| Compound | Symmetry | System | Method | Volume per atom [A^3/atom] | lab value |
|---|---|---|---|---|---|
| UB2 | P6/mmm | - | revTPSS | 10.7 | volume 11.28 Å³/atom (diffraction) |
| CaBe2Ge2-type Ir₂YSi₂ | - | - | r²SCAN | 16.6 | volume 16.12 Å³/atom (293 K, diffraction) |
| monoclinic thallium nickel plutonium oxide (Tl₂NiPu₃O₁₂) | C2/m | - | r²SCAN | 16.7 | - |
| rhombohedral cesium hexafluorotantalate(V) | R3̄m | - | PET-MAD-S 1.6 (machine-learned potential) | 18.9 | - |
| NiPdO | P4/mmm | - | r²SCAN | 11.6 | - |
| tetragonal RuRhPt₆ intermetallic | P4/mmm | - | r²SCAN | 15.0 | - |
| ScGeTe4 | Cmc21 | at 6 GPa | r2SCAN+rVV10 | 25.8 | - |
| trigonal IrCu₄Ag intermetallic | P3m1 | +1% [112̄0] uniaxial strain | DFT-LDA | 12.5 | - |
| cubic Yb₆Cu₁₆Al₇ intermetallic | Fm3̄m | - | r²SCAN | 15.7 | - |
| tetragonal Sr₂AgAuBi₂ intermetallic | P4̄m2 | - | TM | 29.7 | - |
| monoclinic Ti₄CoNiAl₅ intermetallic | Pm | -2% (010) biaxial strain | r²SCAN | 14.9 | - |
| rhombohedral potassium magnesium carbonate | R3̄m | - | SCAN | 11.8 | - |